[r2SCAN] Na2PaS3 (C2/m): formation energy per atom = -1.76 eV/atom
[r2SCAN] Pt (I4/mmm): V/N = 16.3 Å³ per atom; vs lab value: Pt (Fm-3m): volume = 15.08 Å³/atom (diffraction)
[r²SCAN+rVV10] Zn3Po2Se (Cc): convex hull distance ΔE_hull = 23 meV per atom, cohesive energy of the solid = 2.54 eV/atom, theoretical density = 6.88 g/cm³, formation energy with SOC = -0.364 eV/atom
[PET-MAD-S 1.6 (machine-learned potential)] TaNbPd₆ (P2₁/m, #11), P = 4 GPa: V/N = 15.0 Å³ per atom
[r2SCAN] BaZn₂Ti₂O₇ (Imm2, #44): C44 = 56.1 GPa, C55 = 55.7 GPa, C66 = 88.3 GPa
[HSE06 + SOC] Al0.875Ga0.125As0.4375P0.5625/GaAs on GaAs(001): conduction-band edge of GaAs above that of Al₀.₈₇₅Ga₀.₁₂₅As₀.₄₃₇₅P₀.₅₆₂₅ = 0.110 eV, valence-band edge of Al₀.₈₇₅Ga₀.₁₂₅As₀.₄₃₇₅P₀.₅₆₂₅ above that of GaAs = -0.695 eV, calculated bandgap of Al₀.₈₇₅Ga₀.₁₂₅As₀.₄₃₇₅P₀.₅₆₂₅ = 1.890 eV, calculated bandgap of GaAs = 1.304 eV
[LDA] Cu2HgSiSe4 (I-42m): formation energy per atom = -0.29 eV/atom
[r²SCAN+U] CuMnAsO₄ (Cmcm, #63): V/N = 11.7 Å³ per atom
[r2SCAN] LiRuO₄ (Cmcm, #63): V/N = 12.7 Å³ per atom
[r2SCAN] Y6P2Se3S (C2/m): T_vis of a 10 nm film = 79 %, width of the photon-energy range with hyperbolic dispersion = 0.18 eV, average imaginary part of the interband relative permittivity (800–2500 nm) = 11
[HSE06 + SOC] YWN3 (Ama2), electrons: Seebeck coefficient (1e+18 cm⁻³ doping, 900 K) = -650 μV K⁻¹, Seebeck coefficient (1e+19 cm⁻³ doping, 900 K) = -452 μV K⁻¹, Seebeck coefficient (1e+20 cm⁻³ doping, 900 K) = -254 μV K⁻¹, Seebeck coefficient (1e+21 cm⁻³ doping, 900 K) = -74 μV K⁻¹
[r2SCAN] ZrNiZnAl (P-3m1), on the lattice of ZrNiAuAl: nearest-neighbor distance averaged over all atoms = 2.584 angstrom, average of the 11 shortest interatomic distances from the Zn site = 2.828 angstrom
[HSE06+BSE] LiAgCl₂ (I-42d, #122): Eb^exc of the direct-exciton ground state = 0.981 eV, photon energy of the first optically allowed exciton resonance = 3.140 eV, BSE refractive index at 589 nm = 1.833
[HSE06 + SOC] AgPt₂S₄ (P2/m, #10): undoped Seebeck coefficient along the best-conducting direction at 600 K = -213 μV K⁻¹, undoped Seebeck coefficient along the best-conducting direction at 900 K = -453 μV K⁻¹, intrinsic S at T = 600 K along the principal axis with the second-largest σ = -330 μV K⁻¹, intrinsic S at T = 900 K along the principal axis with the second-largest σ = -537 μV K⁻¹, undoped Seebeck coefficient along the third-best conducting direction at 600 K = -710 μV K⁻¹, undoped Seebeck coefficient along the third-best conducting direction at 900 K = -11 μV K⁻¹
[MACE-MPA-0 (machine-learned potential)] K₂BaSnI₆ (R3, #146), +1.6% strain applied along the [11-20] axis: elastic strain energy = 0.411 meV per atom, uniaxial tensile stress (negative in compression) = 0.164 GPa
[r²SCAN+rVV10] Ba2CeAlS5 (Cmc21): convex hull distance ΔE_hull = 37 meV per atom, cohesive energy of the solid = 5.26 eV/atom, theoretical density = 4.13 g/cm³